## SrPdBi (space group P63/mmc)
r²SCAN results
formation energy: -0.8 eV/atom

## Sr2CuO2F2 (space group I4/mmm)
r2SCAN+rVV10 results
formation energy: -3.0 eV/atom

## CsLiTe (space group P63/mmc)
HSE results
formation energy: -1.2 eV/atom

## MgPtSi (space group Pnma)
r²SCAN results
formation energy: -0.8 eV/atom

## Ca2Cu2Cl (space group P63/mmc)
r2SCAN+rVV10 results
formation energy: -0.9 eV/atom

## defect chalcopyrite CdAl2S4 (space group I-4)
GGA-PBEsol results
formation energy: -1.0 eV/atom

## Hg3PbF8 (space group Pm-3m)
GGA-PBEsol results
formation energy: -1.7 eV/atom

## vacancy-ordered double perovskite caesium titanium bromide
GGA-PBE results
formation energy: -1.5 eV/atom
lab value: formation enthalpy = -1553 kJ/mol

## cubic double perovskite Cs2KInCl6
rev-vdW-DF2 results
formation energy: -1.9 eV/atom

## Ge2SeTe (space group Cm)
r²SCAN results
remark: doubtful: it includes the strain energy of another functional's geometry
formation energy: -0.1 eV/atom

## NaCl-type zinc monosulfide
PET-OMAD-S (machine-learned potential) results
formation energy: -0.6 eV/atom
lab value: ZnS (phase not stated): formation enthalpy = -202.9 kJ/mol (298 K)

## HfSiC2 (space group R3m)
SCAN results
formation energy: -0.1 eV/atom

## CaIr4Ga4 (space group I4/mmm)
r²SCAN results
formation energy: -0.6 eV/atom

## Cd2SeCl2 (space group P-3m1)
r2SCAN+rVV10 results
formation energy: -1.1 eV/atom

## Ra2AuTl (space group Pmma)
r²SCAN results
formation energy: -0.5 eV/atom

## La2MnPtO6 (space group R-3)
r²SCAN results
formation energy: -2.5 eV/atom

## Sr3Sb2O3Te3 (space group R3m)
r2SCAN+rVV10 results
formation energy: -1.8 eV/atom

## scheelite-type silver pertechnetate
r2SCAN+rVV10 results
formation energy: -1.2 eV/atom

## Rh2OsO6 (space group P42/mnm)
r²SCAN results
formation energy: -1.1 eV/atom

## Rb2Tl2TiO4 (space group P21/c)
r2SCAN+rVV10 results
formation energy: -1.9 eV/atom

## Pd8SiGe3 (space group P-6m2)
SevenNet-l3i5 (machine-learned potential) results
formation energy: -0.5 eV/atom

## NaNCO (space group R3m)
GGA-PBE results
formation energy: -1.0 eV/atom
lab value: formation enthalpy = -405 kJ/mol (298.15 K, critically evaluated thermochemical data)

## K4ZnSb2 (space group R-3m)
r2SCAN+rVV10 results
formation energy: -0.5 eV/atom

## Ca3Ni11B4 (space group P6/mmm)
r²SCAN results
formation energy: -0.3 eV/atom

## tellurium pentoxide (space group P21)
GGA-PBE results
formation energy: -0.9 eV/atom

## Mg3Ti2O5 (space group R-3m)
r²SCAN results
formation energy: -2.9 eV/atom

## Rb2SiTe3 (space group P-1)
r2SCAN+rVV10 results
formation energy: -0.8 eV/atom

## Sc6UO12 (space group R-3)
r²SCAN results
formation energy: -3.7 eV/atom

## ZrSeS2 (space group P21/m)
HSE06+D3 results
formation energy: -1.4 eV/atom

## Ca4Pd7Ge6 (space group I4/mmm)
r²SCAN results
formation energy: -0.7 eV/atom

## SrS4O13 (space group P1), spin polarisation off
r2SCAN+rVV10 results
formation energy: -1.6 eV/atom

## Cr2V2O7 (space group P-1)
r2SCAN+U results
formation energy: -2.4 eV/atom